Calculated properties

Mg2RuIn [P63/mmc] by DFT-PBEsol → elastic tensor component C33 140.6 GPa, elastic tensor component C44 27.98 GPa, Voigt-Reuss-Hill Poisson ratio ν_VRH 0.338, longitudinal acoustic velocity (polycrystalline average) 4.701 km s⁻¹, transverse wave speed cT in a polycrystalline solid 2.325 km s⁻¹, θD from elastic constants 290.8 K
ordered Hf0.5Zr0.5O2 [Pc], La-for-Hf substitution complexed with an Y-for-Zr substitution, alloy in an ordered configuration by DFT-r2SCAN (remark: the host may rearrange around La_Hf(+1)) → Eb ((La_{Hf}–Y_{Zr})^0 formed from La_{Hf}^1+ + Y_{Zr}^1-, positive means attraction) 0.26 eV
Ge3Bi2Se6 [R3m], pressurized to 0.5 GPa by rev-vdW-DF2 → volume 25.4 Å^3/atom
MoIr3Mn2 [C2/m] by DFT-PBEsol (remark: not the ground state) → calculated density 16.24 g/cm3, mean nearest-neighbour (NN) spacing 2.612 Å, a-axis lattice constant 8.741 Å, b lattice parameter 2.662 Å, c 7.581 Å, conventional-cell β 114.9 °
MnIr5 [Cmmm] by PBEsol+DMFT → largest local d moment surviving at long times in the paramagnet 1.661 μ_B, highest instantaneous on-site magnetic moment of the d electrons 2.588 μ_B, quasiparticle mass enhancement 1.942
Sr2Pd6GaP [R-3m] by DFT-r2SCAN → zz component of the Sr electric-field-gradient tensor in its principal axis system -0.84 ×10²¹ V/m², η of the EFG at Sr 0.00, Sr NQCC (absolute value) 6.16 MHz, highest nuclear quadrupole resonance frequency of strontium 1.03 MHz, zz component of the Ga electric-field-gradient tensor in its principal axis system -16.9 ×10²¹ V/m², η of the EFG at Ga 0.00
Ti4TaGe3 [I4/mcm] by DFT-r2SCAN → g(EF) 0.67 per eV per atom
UMn4Al8 [I4/mmm] by DFT-r2SCAN → calculated density 5.52 g/cm3, decomposition energy ΔEd (compound minus competing phases) -7 meV per atom, E_coh 3.93 eV/atom, Fermi-level density of states 0.44 per eV per atom [experiment: density = 5.6 g/cm³ (ThMn12 type, X-ray density)]
CaWSbO6 [C2/c] by r2SCAN+U → shear modulus μ 41.8 GPa, elastic modulus (E) 111 GPa, Poisson ratio (ν) 0.33, calculated density 6.09 g/cm3, incompressibility K 91.5 GPa, A^U 2.0
Al5P3Se3 [Pmm2], at 600 K by DFT-r2SCAN → median group speed of heat-carrying modes in the direction of poorest heat conduction 1.9 km s⁻¹, median relaxation time τ of the heat carriers in the most thermally resistive direction 22 ps
Hg3SeTe2 [P3m1] by DFT-HSE06 → calculated E_gap 0.00 eV
scandium orthoaluminate (ScAlO3) [P21/m], ε_biax = -3% in the (100) plane by rigid-ion Morse (force field) → strain energy Es 17.64 meV per atom, average in-plane stress (tensile positive) -8.308 GPa
Na3CoO3 [P-1] by r2SCAN+U → TN 17 K, mean-field transition temperature TMF 137 K, ΘCW 111 K, magnon energy bandwidth 34 meV, fastest spin-wave speed 1.4 km s⁻¹, minimum magnon velocity v_min 0.28 km s⁻¹
Ca2Pd2Au [C2/c] by DFT-r2SCAN → g(EF) 0.26 per eV per atom
cubic gallium(III) antimonide, ε_biax = +3% in the (110) plane by DFT-r2SCAN (remark: without LO-TO splitting) → highest Γ-point phonon frequency 215 cm^-1 [experiment: unstrained GaSb (zinc blende, F-43m): highest zone-centre phonon = 225.6 cm⁻¹ (Raman scattering)]
Y4PTe2Se [P2/m] by r2SCAN+rVV10 → average Bader volume of Y 16.3 Å³, average Bader volume of P 31.6 Å³, average Bader volume of Te 39.7 Å³, average Bader volume of Se 31.8 Å³